First-principles data

r²SCAN and PBEsol+U predicts that AlIn2MnS6 (C2/c) has an electronic permittivity of 11.8, an ionic permittivity of 8.92, a refractive index of 3.43, a birefringence of 0.603, a reflectance below the gap of 0.301 and an electronic polarisability of 39.6 Å³ per formula unit.

r²SCAN+rVV10 predicts that a bcc Ra(110)/monoclinic HfS3(001) junction (remark: this method failed a lab check: work of separation) has a work of separation of 1.86 J/m².

DFT-r2SCAN gives SnAgSc (Amm2) a volume of 20.9 Å³ per atom. When SnAgSc (P-62m) is measured, the volume is 20.94 Å³/atom (293 K, diffraction).

DFT-r2SCAN predicts that Pd12La4As (Im-3m) has a field gradient Vzz (La) of -0.70 ×10²¹ V/m², a field gradient's asymmetry (La) of 0.00, a quadrupole coupling size (La) of 3.48 MHz, a highest NQR line (La) of 0.745 MHz and a field gradient Vzz (As) of 0.00 ×10²¹ V/m².

r²SCAN-L predicts that a neutral Ir antisite on the Al site (IrAl) in Al2InIr3 (P4/mmm) (24-atom cell, from the pure elements) (remark: doubtful: it includes the strain energy of another functional's geometry) has a formation energy of 3.57 eV.

DFT-r2SCAN gives Hf2V2C3 (R3m) a density of states within about 0.2 eV of the Fermi level of 0.461 states/eV per atom.

r²SCAN+rVV10 predicts that Fm-3m BaF2(110) on F-43m ZnTe(110) has a work of separation of 0.533 J/m², a shortest distance across of 2.05 Å and an interface dipole of -2.21 eV.

r²SCAN+rVV10 predicts that CsYbInSe3 (Cmcm) has a mean Bader charge (Cs) of 0.81 e, a mean Bader charge (Yb) of 1.55 e, a mean Bader charge (In) of 0.97 e and a mean Bader charge (Se) of -1.11 e.